First-principles data

formula, space group, method, result, lab value
Rb2LiTaTe4, Fddd, r2SCAN+rVV10, E above hull 30 meV atom⁻¹; cohesive energy E_c 3.60 eV atom⁻¹; mass per unit volume 4.74 g/cm³; DFT+SOC formation energy -0.897 eV atom⁻¹, -
orthorhombic BaCuInSe3, "Cmcm, no. 63", r2SCAN+rVV10, E above hull 48 meV atom⁻¹; cohesive energy E_c 3.98 eV atom⁻¹; mass per unit volume 6.23 g/cm³, -
KPtPaTe3, Cmcm, r2SCAN+rVV10, E above hull 35 meV atom⁻¹; cohesive energy E_c 4.57 eV atom⁻¹; mass per unit volume 7.73 g/cm³; DFT+SOC formation energy -0.998 eV atom⁻¹, -
orthorhombic CsHgNiF6, "Imma, no. 74", r2SCAN+U, E above hull 14 meV atom⁻¹; mass per unit volume 5.80 g/cm³; DFT+SOC formation energy -2.119 eV atom⁻¹, -
monoclinic Li5NiMn2O8, "C2/m, no. 12", r2SCAN+U, E above hull 34 meV atom⁻¹; mass per unit volume 4.17 g/cm³, -
trigonal Rb3Li2UCl9, "P-3m1, no. 164", r2SCAN+U, E above hull 19 meV atom⁻¹; mass per unit volume 3.22 g/cm³, -
trigonal FrRb2H3, "P-3m1, no. 164", r2SCAN+rVV10, E above hull 6 meV atom⁻¹; mass per unit volume 3.87 g/cm³; DFT+SOC formation energy -0.257 eV atom⁻¹, -
triclinic ZnNiP2O7, "P-1, no. 2", r2SCAN+U, E above hull 13 meV atom⁻¹; mass per unit volume 4.24 g/cm³, -
orthorhombic V4O9, "Cmmm, no. 65", r2SCAN+U, E above hull 77 meV atom⁻¹; mass per unit volume 3.54 g/cm³, "V4O9 (orthorhombic, Pnma): density 3.77 g/cm³ (X-ray density)"
WS2, P-6m2, r2SCAN+rVV10, E above hull 24 meV atom⁻¹; cohesive energy E_c 5.74 eV atom⁻¹; mass per unit volume 6.93 g/cm³; DFT+SOC formation energy -0.867 eV atom⁻¹, "WS2 (P63/mmc): cohesive energy 5.78 eV per atom, formation enthalpy -259.4 kJ/mol (thermochemical tables); WS2 (tungstenite, hexagonal, P63/mmc): density 7.5 g/cm³ (283 K)"
monoclinic C8H7BrClNO, "P21/c, no. 14", r2SCAN+rVV10, E above hull 274 meV atom⁻¹; cohesive energy E_c 4.83 eV atom⁻¹; mass per unit volume 1.93 g/cm³, -
monoclinic SrAl2As2, "P2/m, no. 10", r2SCAN, E above hull 41 meV atom⁻¹; cohesive energy E_c 3.77 eV atom⁻¹; mass per unit volume 3.92 g/cm³, -
trigonal BaCaFe4O8, "P-31m, no. 162", r2SCAN+U, E above hull 0.0 meV atom⁻¹; mass per unit volume 4.48 g/cm³, -
rhombohedral CoBO3, "R-3c, no. 167", r2SCAN, E above hull 42 meV atom⁻¹; cohesive energy E_c 5.78 eV atom⁻¹; mass per unit volume 5.01 g/cm³, -
Rb2Cu3FeF12, P1, r2SCAN+U, E above hull 2 meV atom⁻¹; mass per unit volume 3.99 g/cm³, -
triclinic Fr2Hg3Ge2S8, "P-1, no. 2", r2SCAN+rVV10, E above hull 0.0 meV atom⁻¹; mass per unit volume 5.67 g/cm³; DFT+SOC formation energy -0.658 eV atom⁻¹, -